Calculated properties

tetragonal copper iron indium sulfide (Cu2FeInS4) [I-42m] | r²SCAN | isochoric heat capacity (50 K) 55.2 J/(mol K) | isochoric heat capacity (100 K) 108.0 J/(mol K) | isochoric heat capacity (200 K) 163.2 J/(mol K) | isochoric heat capacity (298 K) 181.6 J/(mol K) | isochoric heat capacity (600 K) 194.4 J/(mol K) | isochoric heat capacity (1000 K) 197.6 J/(mol K)
tetragonal barium strontium ruthenium oxide (Ba2SrRuO6) [I4/m] | PBEsol+DMFT (remark: not the ground state) | electronic heat capacity coefficient γ 60.05 mJ/(mol K²)
YVO4 [I41/amd], element: V | PBEsol, harmonic, at constant volume | harmonic heat capacity at 298 K by PBEsol 111.6 J/(mol K) [experiment: heat capacity = 115 J/(mol K) (zircon, 298 K)]
Sr3CoInO6 [R-3c] | r2SCAN+U | isochoric heat capacity (50 K) 34 J/(mol K) | isochoric heat capacity (100 K) 98 J/(mol K) | isochoric heat capacity (200 K) 184 J/(mol K) | isochoric heat capacity (298 K) 224 J/(mol K) | isochoric heat capacity (600 K) 260 J/(mol K) | isochoric heat capacity (1000 K) 268 J/(mol K)
orthorhombic gadolinium tin sulfide (Gd2SnS5) [Pbam] | r²SCAN | isochoric heat capacity (50 K) 49.6 J/(mol K) | isochoric heat capacity (100 K) 112.8 J/(mol K) | isochoric heat capacity (200 K) 168.0 J/(mol K) | isochoric heat capacity (298 K) 184.0 J/(mol K) | isochoric heat capacity (600 K) 195.2 J/(mol K) | isochoric heat capacity (1000 K) 198.4 J/(mol K)
monoclinic aluminium tantalate (AlTaO4) [P21/c] | r²SCAN | isochoric heat capacity (50 K) 11.4 J/(mol K) | isochoric heat capacity (100 K) 34.8 J/(mol K) | isochoric heat capacity (200 K) 79.2 J/(mol K) | isochoric heat capacity (298 K) 106.2 J/(mol K) | isochoric heat capacity (600 K) 135.6 J/(mol K) | isochoric heat capacity (1000 K) 144.0 J/(mol K) [experiment: AlTaO4 (C2/m): heat capacity = 97.08 J/(mol K) (polycrystal, 273 K, DSC)]
CaTe3O8 [C2/c] | r2SCAN, quasi-harmonic to first order, at constant pressure, with the electrons' part, if any | heat capacity at constant pressure at 300 K by r2SCAN 230 J/(mol K)
tetragonal B1 C1 Ni1 Sc1 [P4/nmm] | r²SCAN | energy above hull 0.0 meV/atom | cohesive energy 6.26 eV/atom | states at Fermi level 0.17 per eV per atom | unenhanced Sommerfeld coefficient 1.64 mJ/(mol K²) | density 4.94 g/cm³
orthorhombic Fe3RhIr intermetallic [Cmcm] | r²SCAN | energy above hull 19 meV/atom | cohesive energy 5.49 eV/atom | states at Fermi level 0.70 per eV per atom | unenhanced Sommerfeld coefficient 8.30 mJ/(mol K²) | density 11.66 g/cm³ | formation energy with spin-orbit coupling -0.178 eV/atom
tetragonal CeC2 [I4/mmm] | r²SCAN | energy above hull 0.0 meV/atom | cohesive energy 6.71 eV/atom | states at Fermi level 0.66 per eV per atom | unenhanced Sommerfeld coefficient 4.65 mJ/(mol K²) | density 5.87 g/cm³ [experiment: density = 5.47 g/cm³]
tetragonal Ge1 N4 Nb1 Sc1 [P41] | a learned potential, harmonic, on a structure that the potential relaxed and DFT didn't | ratio of the lowest phonon gap's upper edge to its lower (1 if there is no gap) by a learned potential 1.06 | zero-point energy by a learned potential 78.1 meV per atom | vibrational entropy at 298 K by a learned potential 106.4 J/(mol K)
Ti5Sb3 [P63/mcm] | r²SCAN | energy above hull 18 meV/atom | cohesive energy 4.43 eV/atom | states at Fermi level 0.69 per eV per atom | unenhanced Sommerfeld coefficient 12.96 mJ/(mol K²) | density 6.61 g/cm³ | formation energy with spin-orbit coupling -0.542 eV/atom
Sc3Ru2PdIn3 [P-62m], (10-10) surface, 6.6 Å film | PBEsol+DMFT | electronic heat capacity coefficient γ 15.345 mJ/(mol K²)
rhombohedral zinc carbodiimide (ZnCN2) [R-3m] | a learned potential, harmonic, at constant volume, on a structure that the potential relaxed and DFT didn't | harmonic heat capacity at 298 K by a learned potential 67.2 J/(mol K)
hexagonal YPdCu intermetallic [P-6m2] | r²SCAN | energy above hull 70 meV/atom | cohesive energy 4.60 eV/atom | states at Fermi level 0.56 per eV per atom | unenhanced Sommerfeld coefficient 3.93 mJ/(mol K²) | density 7.47 g/cm³
hexagonal Zr3Ti2Ga3 intermetallic [P63/mcm] | r²SCAN | energy above hull 0.0 meV/atom | cohesive energy 4.96 eV/atom | states at Fermi level 0.62 per eV per atom | unenhanced Sommerfeld coefficient 11.76 mJ/(mol K²) | density 6.43 g/cm³
monoclinic dysprosium holmium indium telluride (Dy2HoIn3Te6) [C2/m] | r2SCAN+rVV10 (remark: 4f levels left out) | energy above hull 20 meV/atom | states at Fermi level 0.017 per eV per atom | unenhanced Sommerfeld coefficient 0.5 mJ/(mol K²) | density 6.72 g/cm³ | formation energy with spin-orbit coupling -1.118 eV/atom
tetragonal CH5B9Br5Cs [P4/nmm] | r2SCAN+rVV10 | isochoric heat capacity (50 K) 105 J/(mol K) | isochoric heat capacity (100 K) 149 J/(mol K) | isochoric heat capacity (200 K) 218 J/(mol K) | isochoric heat capacity (298 K) 286 J/(mol K) | isochoric heat capacity (600 K) 407 J/(mol K) | isochoric heat capacity (1000 K) 462 J/(mol K)
orthorhombic Co2Pt6Ni intermetallic [Fmmm] | PBEsol+DMFT | electronic heat capacity coefficient γ 136.89 mJ/(mol K²)
hexagonal As1 C2 In1 Mo4 [P-6m2] | PBEsol+DMFT | electronic heat capacity coefficient γ 13.320 mJ/(mol K²)
SrIrIn2 [Cmcm] | r²SCAN | volume at 300 K 24.58 Å³/atom | density at 300 K 8.61 g/cm³ | static bulk modulus 57 GPa | bulk modulus at 0 K 56 GPa | bulk modulus at 300 K 54 GPa | heat capacity at constant pressure at 300 K 100.4 J/(mol K)
Heusler HoPd2Sn | r²SCAN (remark: 4f levels left out) | energy above hull 9 meV/atom | states at Fermi level 0.45 per eV per atom | unenhanced Sommerfeld coefficient 4.20 mJ/(mol K²) | density 10.89 g/cm³ | formation energy with spin-orbit coupling -0.912 eV/atom
rhombohedral bismuth americium ruthenium oxide (BiAm3Ru4O14) [R-3m] | r²SCAN | energy above hull 8 meV/atom | cohesive energy 5.30 eV/atom | states at Fermi level 0.29 per eV per atom | unenhanced Sommerfeld coefficient 15.2 mJ/(mol K²) | density 9.48 g/cm³ | formation energy with spin-orbit coupling -1.936 eV/atom
cubic YPt4Sn12 intermetallic [Im-3] | r²SCAN | energy above hull 65 meV/atom | cohesive energy 4.26 eV/atom | states at Fermi level 0.47 per eV per atom | unenhanced Sommerfeld coefficient 19.0 mJ/(mol K²) | density 9.06 g/cm³ | formation energy with spin-orbit coupling -0.366 eV/atom
tetragonal zirconium cobalt nickel silicide (ZrCoNiSi2) [I-4m2] | PBEsol+DMFT | electronic heat capacity coefficient γ 17.970 mJ/(mol K²)
tetragonal Sr5ZnGa4 intermetallic [P4/mmm] | r²SCAN | energy above hull 102 meV/atom | cohesive energy 2.53 eV/atom | states at Fermi level 0.55 per eV per atom | unenhanced Sommerfeld coefficient 13.0 mJ/(mol K²) | density 4.44 g/cm³
tetragonal Ca5PtAu4 intermetallic [P4/mmm] | r²SCAN | energy above hull 41 meV/atom | cohesive energy 3.82 eV/atom | states at Fermi level 0.54 per eV per atom | unenhanced Sommerfeld coefficient 12.6 mJ/(mol K²) | density 8.57 g/cm³ | formation energy with spin-orbit coupling -0.832 eV/atom
orthorhombic CrPt2 intermetallic [Immm] | PBEsol+DMFT (remark: not the ground state) | electronic heat capacity coefficient γ 13.590 mJ/(mol K²)
hexagonal MoAl5 intermetallic [P6322] | r²SCAN | isochoric heat capacity (50 K) 12.0 J/(mol K) | isochoric heat capacity (100 K) 56.4 J/(mol K) | isochoric heat capacity (200 K) 111.0 J/(mol K) | isochoric heat capacity (298 K) 130.2 J/(mol K) | isochoric heat capacity (600 K) 144.6 J/(mol K) | isochoric heat capacity (1000 K) 147.6 J/(mol K)
CaLaAuTe3 [Cmcm] | r2SCAN+rVV10 | isochoric heat capacity (50 K) 84.0 J/(mol K) | isochoric heat capacity (100 K) 126.0 J/(mol K) | isochoric heat capacity (200 K) 142.8 J/(mol K) | isochoric heat capacity (298 K) 146.4 J/(mol K) | isochoric heat capacity (600 K) 148.8 J/(mol K) | isochoric heat capacity (1000 K) 149.4 J/(mol K)
tetragonal CuAgAu2 intermetallic [I4/mmm] | r²SCAN | energy above hull 45 meV/atom | cohesive energy 3.43 eV/atom | states at Fermi level 0.26 per eV per atom | unenhanced Sommerfeld coefficient 2.44 mJ/(mol K²) | density 14.65 g/cm³ | formation energy with spin-orbit coupling -0.031 eV/atom
tetragonal Ba5Pd2In intermetallic [I4/mcm] | r²SCAN | energy above hull 0.0 meV/atom | cohesive energy 3.09 eV/atom | states at Fermi level 0.63 per eV per atom | unenhanced Sommerfeld coefficient 11.92 mJ/(mol K²) | density 5.47 g/cm³